Computed values

Au2Al2C3 in R3m
functional: r2SCAN+D4
calculated band-gap energy: 0.0 eV

ordered Cd0.8Zn0.2S0.2Te0.2Se0.6 in C2, monoclinic
functional: PBEsol
calculated band-gap energy: 0.5 eV

HfTi2O5 in Cmcm, orthorhombic
functional: HSE06
calculated band-gap energy: 2.2 eV

Cu2Bi2O2SSe in P4mm
functional: HISS
calculated band-gap energy: 1.6 eV
experimental value: BiCuOS0.5Se0.5 (alloy, P4/nmm): band gap 0.89 eV (infrared diffuse reflectance)

Ti3N2Cl2 in R-3m, rhombohedral
functional: r2SCAN
calculated band-gap energy: 0.0 eV

BePo in F-43m
functional: HSE06+D3
calculated band-gap energy: 2.1 eV

CaCrNb2N4 in Cmcm, orthorhombic
functional: HSE06
calculated band-gap energy: 0.0 eV

Cs2LiYBi2 in Ibam, orthorhombic
functional: HSE06
calculated band-gap energy: 1.4 eV

SrMnPF in P4/nmm, tetragonal
functional: HSE06
calculated band-gap energy: 1.9 eV

hexagonal-diamond Ge in P63/mmc, +1.5% shear strain between [0001] and [11-20]
functional: BEEF-vdW
calculated band-gap energy: 0.0 eV

Rb2TaOF5 in I4mm, tetragonal
functional: HSE06
calculated band-gap energy: 7.1 eV

ordered Cd0.0625Zn0.9375BeSe2 in I-4, tetragonal
functional: B3LYP
calculated band-gap energy: 3.7 eV

Ni2In3 in P-3m1, trigonal, ε_biax = +2% in the (11-20) plane
functional: HSE06
calculated band-gap energy: 0.0 eV

Ag2BiCl5 in C2/c, monoclinic
functional: HSE06
calculated band-gap energy: 3.2 eV

tilasite (CaMgAsO4F)
functional: B1WC
calculated band-gap energy: 6.0 eV

C5N4 in R3c, rhombohedral, external pressure of 2 GPa
functional: HSE06+D3
calculated band-gap energy: 7.2 eV

ordered Mg0.5Zn0.25Cd0.25O in P1, triclinic, P1 ordering
functional: HSE06
calculated band-gap energy: 3.3 eV

AgPtSe4 in Imma, orthorhombic
functional: r2SCAN+rVV10
calculated band-gap energy: 0.0 eV

ZnAl2GeN4 in I-42m
functional: HSE06
calculated band-gap energy: 4.3 eV

double perovskite Ba2YbOsO6
functional: HSE06
calculated band-gap energy: 1.9 eV

YSi2 in P6/mmm, hexagonal, +0.8% [0001] uniaxial strain
functional: AM05
calculated band-gap energy: 0.0 eV
experimental value: unstrained YSi2 (phase not stated): band gap 0 eV (metallic, no gap)

Mo2Ga3Si in Fdd2, orthorhombic, same cell size and shape as V2Ga3Si
functional: PBEsol
calculated band-gap energy: 0.0 eV

Pd5Sn in C2/m, monoclinic
functional: HSE06
calculated band-gap energy: 0.0 eV

ordered Mg0.5Zn0.5Se0.5Te0.5 in Cc, monoclinic
functional: HSE06
calculated band-gap energy: 2.7 eV